Computed values

PtCuF$_4$ [#71], uniaxial strain ∥ [100]: +3%, transverse dimensions constant by PBEsol → calculated energy band gap 0.00 eV
CdCN$_2$ [#122] by HSE06@PBE → calculated energy band gap 3.74 eV
WCuAl [P4/nmm] by AM05 → calculated energy band gap 0.00 eV
ordered Cd$_{0.875}$Hg$_{0.125}$Te [#156] by DD-PBE0 → calculated energy band gap 1.02 eV
Be2Hf [P6/mmm], +0.75% uniaxial strain along [11-20] by MS0 → calculated energy band gap 0.00 eV
ordered In$_{0.2}$Al$_{0.8}$P$_{0.8}$As$_{0.2}$ [#160], ε_[1-100] = -2%, uniaxial by AM05 → calculated energy band gap 0.96 eV
chalcopyrite BeGeN$_2$ by HSE03 → calculated energy band gap 4.23 eV [observed: BeGeN2 (Pmc21): band gap 4.9 eV (powder, diffuse reflectance)]
MoGeO2 [R-3m], -3% uniaxial strain along [11-20] by HSE12s → calculated energy band gap 0.00 eV
YBi(PO$_4$)$_2$ [#119] by HSE06 → calculated energy band gap 6.24 eV
Cs2CdGeS3O [P1] by r2SCAN → calculated energy band gap 2.63 eV
CaSb$_2$S$_4$ [#62] by r2SCAN+rVV10 → calculated energy band gap 1.31 eV
Mg$_3$La$_3$PdAu$_2$ [#189] by HISS → calculated energy band gap 0.00 eV